DFT results

Lu(SeO3)Cl [Pnma] | r2SCAN | mean force-constant self-term for Lu: 221 N/m | mean force-constant self-term for Se: 545 N/m | mean force-constant self-term for Cl: 58 N/m | mean force-constant self-term for O: 244 N/m
Hg2 Mg1 [I4/mmm, tetragonal] | r2SCAN | atomic volume: 21.7 A^3/atom [measured: volume 21.60 Å³/atom (diffraction)]
Ni4PdAlP [P4/mmm] | HSE06 | calculated energy band gap: 0.00 eV
Cu1 Ge2 Mg1 Sr1 [I-4m2, tetragonal] | r2SCAN | EFG tensor eigenvalue V<sub>zz</sub> for Sr: 2.00 ×10²¹ V/m² | EFG asymmetry parameter η at the Sr site: 0.00 | magnitude of C<sub>Q</sub>(Sr): 14.7 MHz | highest zero-field quadrupole resonance frequency of the Sr nuclei: 2.46 MHz | EFG tensor eigenvalue V<sub>zz</sub> for Mg: -0.77 ×10²¹ V/m² | EFG asymmetry parameter η at the Mg site: 0.00
C<sub>4</sub>H<sub>4</sub>CuIN<sub>2</sub>S [P-1, triclinic] | r2SCAN+rVV10 | average atomic basin volume of copper from Bader analysis: 13.9 Å3 | average atomic basin volume of carbon from Bader analysis: 9.2 Å3 | average atomic basin volume of nitrogen from Bader analysis: 12.9 Å3 | average atomic basin volume of hydrogen from Bader analysis: 5.2 Å3 | average atomic basin volume of sulfur from Bader analysis: 27.5 Å3 | average atomic basin volume of iodine from Bader analysis: 45.8 Å3
F4 Na1 O1 V1 [P2<sub>1</sub>/c, monoclinic] | r2SCAN | effective mass of holes in the b direction: 5.9 m_e | effective mass of holes in a direction inclined at 31° to [101]: 9.9 m_e | effective mass of holes in a direction inclined at 14° to [10−1]: 29 m_e
melt-quenched amorphous Sn<sub>0.53</sub>Si<sub>0.27</sub>Ga<sub>0.2</sub>O<sub>1.9</sub> | r2SCAN+rVV10 (remark: a learned potential made the glass) | average BEC of Ga: 3.03 e | average BEC of O: -1.90 e | average BEC of Si: 3.36 e | average BEC of Sn: 3.95 e
2H-CuCrO<sub>2</sub>, (10-10) surface, top layer CuO<sub>2</sub>, then 2 Cr, from the bulk band edges | HSE06 | VBM depth below vacuum: 5.90 eV
F1 La1 Se1 [P-6m2, hexagonal] | HSE06 | calculated minimum direct energy gap: 2.16 eV | calculated SOC-corrected band gap: 2.01 eV | calculated SOC-corrected minimum direct gap: 2.01 eV [measured: F1 La1 Se1 (P4/nmm): band gap 2.3 eV (powder, diffuse reflectance)]
LaS (100) on Ti<sub>2</sub>InN (10-10) | r2SCAN+rVV10 | W<sub>sep</sub>: 0.655 J m-2 | minimum interfacial distance: 2.81 angstrom | V<sub>CPD</sub>: -1.90 eV
gamma-MnO2 [C2/m], at 300 K | r2SCAN+U | κ<sub>L</sub> along a: 41 W/m-K | b-axis lattice thermal conductivity: 99 W/m-K | c-axis lattice thermal conductivity: 37 W/m-K [measured: MnO2 (phase not stated): thermal conductivity 7.234 W/(m K) (298 K); MnO2 (α, I4/m): thermal conductivity 0.65 W/(m K) (300 K, n-type, hydrothermally synthesized sample)]
Mg3As2Te2Se4 [R-3m] | HSE06 | calculated minimum direct energy gap: 1.55 eV
Nb1 Si1 [P6<sub>3</sub>/mmc, hexagonal] | PBEsol | DOS within ~0.4 eV of E<sub>F</sub>: 0.560 states/eV per atom | energy difference ΔE with respect to the Cmmm phase: -10.73 meV/atom
double perovskite Sr<sub>2</sub>AlNbO<sub>6</sub> | LDA (VWN) | calculated energy band gap: 3.00 eV
Au7 Ba1 Cu5 [Imm2, orthorhombic] | r2SCAN | ω<sub>p</sub>: 4.21 eV | rms electron group velocity at E<sub>F</sub>: 7.15 ×10⁵ m/s | λ × ρ<sub>0</sub>: 21.4 ×10⁻¹⁶ Ω m² | smallest intraband plasma frequency: 3.54 eV | maximum plasma frequency: 4.61 eV | resistivity–mean free path product along the best axis: 18.9 ×10⁻¹⁶ Ω m²
As4 Ni3 Pd1 Ti1 Zr2 [Pm, monoclinic] | r2SCAN | elastic stiffness C46: -0.4 GPa
Sc2CoZn [P4/mmm] | r2SCAN with spin–orbit coupling | orbital moment of Co for c-axis magnetisation: 0.043 μ_B | orbital magnetic moment of scandium with spins along the a axis: -0.004 μ_B | orbital magnetic moment of cobalt with spins along the a axis: 0.045 μ_B
F1 La1 Te1 [P6<sub>3</sub>/mmc, hexagonal] | r2SCAN | Te 5p orbital occupancy per atom: 4.6 | band center ε_5p − E<sub>VBM</sub> of occupied Te states: -1.60 eV | F 2p orbital occupancy per atom: 5.5 | band center ε_2p − E<sub>VBM</sub> of occupied F states: -5.76 eV
half-Heusler ScNiSb, temperature: 300, bands: hse06, carriers: holes, doping: 19 | perturbation theory (r2SCAN) | ion-clamped dielectric constant passed to AMSET: 16.6
Be1 Cu3 Mg2 [P6<sub>3</sub>/mmc, hexagonal] | r2SCAN | shear modulus μ: 56 GPa | tensile modulus: 143 GPa
Ge2 Ni1 Y1 Zn1 [I-4m2, tetragonal], La substitutional on Y, 1 in 5 | r2SCAN+SOC (remark: doubtful: it includes the strain energy of another functional's geometry) | substitution energy E<sub>sub</sub>: -0.10 eV
CuSO4 [C2/c] | r2SCAN | copper phonon band centre: 203 cm-1 | sulfur phonon band centre: 674 cm-1 | oxygen phonon band centre: 525 cm-1
Ba2CdPoO6 [Fm-3m] | r2SCAN shifted to the HSE06 gap with spin–orbit coupling | α<sub>direct</sub> at λ = 589 nm: 6.3 per μm | ideal PCE at 0.5 μm absorber thickness (direct transitions only): 16.6 %
B2 Bi1 Fe1 O6 [R-3, rhombohedral] | r2SCAN+U | phonon free energy F<sub>ph</sub>(50 K): 92 meV/atom | phonon free energy F<sub>ph</sub>(100 K): 91 meV/atom | phonon free energy F<sub>ph</sub>(200 K): 82 meV/atom | phonon free energy F<sub>ph</sub>(298 K): 68 meV/atom | phonon free energy F<sub>ph</sub>(600 K): -9 meV/atom | phonon free energy F<sub>ph</sub>(1000 K): -161 meV/atom
Ga1 Si1 [Amm2, orthorhombic] | LDA (remark: doubtful: it includes the strain energy of another functional's geometry) | ΔE<sub>f</sub>: 0.17 eV/atom
Ag3 Sb1 Se4 [I-42m, tetragonal], n-type carriers | r2SCAN with spin–orbit coupling (remark: The undoped crystal's own electrons and holes change the coefficient by 10 μV/K or more up to 10¹⁸ per cm³ at 300 K, up to 10¹⁹ at 600 K and up to 10²⁰ at 900 K, and the second set's often at heavier doping and lower temperature too. Those values hang on the gap, and on giving electrons and holes the same relaxation time. r2SCAN can close a real gap. HSE06 gives these bands a gap of 0.45 eV) | largest ratio of power factor to scattering time at room temperature: 4.1 ×10¹⁰ W/(m K² s) | largest ratio of power factor to scattering time at 600 K: 13 ×10¹⁰ W/(m K² s) | largest ratio of power factor to scattering time at 900 K: 23 ×10¹⁰ W/(m K² s)
Bi1 H1 I3 K1 O10 [P-1, triclinic] | r2SCAN shifted to the HSE06 gap with spin–orbit coupling | energy at which direct absorption first reaches 1 per micrometre: 4.11 eV | calculated absorption onset energy minus bandgap: 0.04 eV | energy at which direct absorption first reaches 10 per micrometre: 4.19 eV | α<sub>direct</sub> at λ = 589 nm: 0.00 per μm | ideal PCE at 0.5 μm absorber thickness (direct transitions only): 0.0 %
Ge1 Hf1 Mo1 [Pnma, orthorhombic], +3% biaxial strain in the (100) plane | r2SCAN | DOS within ~0.4 eV of E<sub>F</sub>: 0.439 states/eV per atom | strain energy per atom: 28.57 meV/atom | average of the two in-plane principal stresses (tension taken as positive): 8.604 GPa
melt-quenched amorphous Hf<sub>0.5</sub>Y<sub>0.33</sub>Zr<sub>0.17</sub>O<sub>x</sub>N<sub>y</sub> (N/(N+O) = 0.22) | r2SCAN+rVV10 (remark: a learned potential made the glass; this method failed its lab check; its conductivities tend to be low) | thermal conductivity (Allen-Feldman, 300 K): 0.847 W/m-K | heat diffusivity at room temperature: 0.347 mm²/s
Cd1 Hg1 Te2 [R3m, rhombohedral] | r2SCAN+rVV10 | hull distance: 4 meV/atom | cohesive energy (E<sub>coh</sub>): 2.10 eV/atom | theoretical density: 6.80 g cm⁻³ | SOC-corrected formation energy: -0.340 eV/atom
K2C2O4·H2O [C2/c] | r2SCAN | position of the strongest infrared absorption band: 3346 cm-1 | integrated intensity of the strongest infrared absorption band: 2693 km/mol | infrared intensity sum: 7073 km/mol | highest infrared-active longitudinal optical mode frequency: 3407 cm-1
Ag1 Ga2 I1 Te3 [Cm, monoclinic] | r2SCAN | ΔE<sub>f</sub>: -0.39 eV/atom